First-principles data

* hexagonal HfZnAl (#194): DFT (r2SCAN) energy above hull 23 meV/atom, cohesive energy 4.22 eV/atom, states at Fermi level 0.32 per eV per atom, unenhanced Sommerfeld coefficient 2.25 mJ/(mol K²), density 8.88 g/cm³, formation energy with spin-orbit coupling -0.412 eV/atom
* tetragonal FePt9Zn2 (#123): DFT (r2SCAN) energy above hull 0.0 meV/atom, cohesive energy 5.25 eV/atom, states at Fermi level 0.78 per eV per atom, unenhanced Sommerfeld coefficient 22.2 mJ/(mol K²), density 18.26 g/cm³, formation energy with spin-orbit coupling -0.327 eV/atom
* cubic BaSr (#227): DFT (r2SCAN) energy above hull 12 meV/atom, cohesive energy 1.92 eV/atom, states at Fermi level 0.81 per eV per atom, unenhanced Sommerfeld coefficient 3.82 mJ/(mol K²), density 3.11 g/cm³
* TiSb (P213): DFT (r2SCAN) energy above hull 34 meV/atom, cohesive energy 4.15 eV/atom, states at Fermi level 0.53 per eV per atom, unenhanced Sommerfeld coefficient 2.50 mJ/(mol K²), density 7.18 g/cm³, formation energy with spin-orbit coupling -0.531 eV/atom [expt.: TiSb (P63/mmc): formation enthalpy = -126.6 kJ/mol (powder, 298 K, high-temperature direct synthesis calorimetry)]
* Ca12AuZn6 (Im-3): DFT (r2SCAN) energy above hull 72 meV/atom, cohesive energy 2.15 eV/atom, states at Fermi level 0.73 per eV per atom, unenhanced Sommerfeld coefficient 32.5 mJ/(mol K²), density 3.17 g/cm³, formation energy with spin-orbit coupling -0.195 eV/atom
* tetragonal TiMo8 (#139): DFT (r2SCAN) energy above hull 0.0 meV/atom, cohesive energy 5.61 eV/atom, states at Fermi level 0.49 per eV per atom, unenhanced Sommerfeld coefficient 10.35 mJ/(mol K²), density 9.62 g/cm³
* La3Zn3Ge (Imm2): DFT (r2SCAN) energy above hull 91 meV/atom, cohesive energy 3.36 eV/atom, states at Fermi level 0.78 per eV per atom, unenhanced Sommerfeld coefficient 12.95 mJ/(mol K²), density 6.25 g/cm³
* monoclinic Ti2Cr4Ge3C3 (#15): DFT (r2SCAN) energy above hull 4 meV/atom, cohesive energy 5.16 eV/atom, states at Fermi level 0.57 per eV per atom, unenhanced Sommerfeld coefficient 16.2 mJ/(mol K²), density 6.42 g/cm³
* LaPd10Cu2 (Fmmm): DFT (r2SCAN) energy above hull 18 meV/atom, cohesive energy 4.35 eV/atom, states at Fermi level 0.90 per eV per atom, unenhanced Sommerfeld coefficient 27.6 mJ/(mol K²), density 10.66 g/cm³
* tetragonal LiThPt (#129): DFT (r2SCAN) energy above hull 0.0 meV/atom, cohesive energy 5.31 eV/atom, states at Fermi level 0.39 per eV per atom, unenhanced Sommerfeld coefficient 2.76 mJ/(mol K²), density 10.95 g/cm³, formation energy with spin-orbit coupling -0.901 eV/atom
* Ag4AuZn (Amm2): DFT (r2SCAN) energy above hull 53 meV/atom, cohesive energy 2.76 eV/atom, states at Fermi level 0.28 per eV per atom, unenhanced Sommerfeld coefficient 3.96 mJ/(mol K²), density 11.41 g/cm³, formation energy with spin-orbit coupling -0.031 eV/atom
* tetragonal NbW4Cr (#123): DFT (r2SCAN) energy above hull 106 meV/atom, cohesive energy 6.90 eV/atom, states at Fermi level 0.43 per eV per atom, unenhanced Sommerfeld coefficient 6.12 mJ/(mol K²), density 15.72 g/cm³, formation energy with spin-orbit coupling 0.073 eV/atom
* Ag3SnTe4 (I-42m): r²SCAN+rVV10 energy above hull 45 meV/atom, cohesive energy 2.96 eV/atom, states at Fermi level 0.52 per eV per atom, unenhanced Sommerfeld coefficient 9.84 mJ/(mol K²), density 6.16 g/cm³, formation energy with spin-orbit coupling -0.090 eV/atom
* ScZr2TiCo2 (Ibam): DFT (r2SCAN) energy above hull 157 meV/atom, cohesive energy 5.03 eV/atom, states at Fermi level 0.92 per eV per atom, unenhanced Sommerfeld coefficient 13.08 mJ/(mol K²), density 6.15 g/cm³
* tetragonal La2TiCuAs2O2 (#115): DFT (r2SCAN) energy above hull 21 meV/atom, cohesive energy 5.67 eV/atom, states at Fermi level 0.22 per eV per atom, unenhanced Sommerfeld coefficient 4.24 mJ/(mol K²), density 6.26 g/cm³
* Ta6Ru5Rh (C2/m): DFT (r2SCAN) energy above hull 16 meV/atom, cohesive energy 7.48 eV/atom, states at Fermi level 0.49 per eV per atom, unenhanced Sommerfeld coefficient 13.8 mJ/(mol K²), density 14.89 g/cm³, formation energy with spin-orbit coupling -0.436 eV/atom
* orthorhombic Y2Zn2Si3 (#63): DFT (r2SCAN) energy above hull 96 meV/atom, cohesive energy 4.13 eV/atom, states at Fermi level 0.15 per eV per atom, unenhanced Sommerfeld coefficient 2.45 mJ/(mol K²), density 5.11 g/cm³
* tetragonal ZnGeAs2 (#115): DFT (r2SCAN) energy above hull 27 meV/atom, cohesive energy 2.97 eV/atom, states at Fermi level 0.02 per eV per atom, unenhanced Sommerfeld coefficient 0.24 mJ/(mol K²), density 5.31 g/cm³ [expt.: ZnGeAs2 (I-42d): density = 5.26 g/cm³ (298 K, pycnometry)]
* tetragonal LaAu2GaSn (#129): DFT (r2SCAN) energy above hull 0.0 meV/atom, cohesive energy 4.10 eV/atom, states at Fermi level 0.35 per eV per atom, unenhanced Sommerfeld coefficient 4.10 mJ/(mol K²), density 10.63 g/cm³, formation energy with spin-orbit coupling -0.745 eV/atom
* tetragonal CaPaV2O8 (#119): DFT (r2SCAN) energy above hull 22 meV/atom, cohesive energy 6.53 eV/atom, states at Fermi level 0.31 per eV per atom, unenhanced Sommerfeld coefficient 8.8 mJ/(mol K²), density 5.13 g/cm³, formation energy with spin-orbit coupling -3.158 eV/atom
* tetragonal Ca2MgCu3Ga4 (#115): DFT (r2SCAN) energy above hull 83 meV/atom, cohesive energy 3.21 eV/atom, states at Fermi level 0.42 per eV per atom, unenhanced Sommerfeld coefficient 10.0 mJ/(mol K²), density 5.17 g/cm³
* tetragonal Sr5Mg4In (#123): DFT (r2SCAN) energy above hull 54 meV/atom, cohesive energy 1.97 eV/atom, states at Fermi level 0.82 per eV per atom, unenhanced Sommerfeld coefficient 19.2 mJ/(mol K²), density 2.99 g/cm³
* Y4BSe3 (Cmmm): DFT (r2SCAN) energy above hull 12 meV/atom, cohesive energy 5.49 eV/atom, states at Fermi level 0.25 per eV per atom, unenhanced Sommerfeld coefficient 4.72 mJ/(mol K²), density 5.42 g/cm³
* cubic MgTiPdZn (#216): DFT (r2SCAN) energy above hull 84 meV/atom, cohesive energy 3.40 eV/atom, states at Fermi level 0.59 per eV per atom, unenhanced Sommerfeld coefficient 5.60 mJ/(mol K²), density 6.47 g/cm³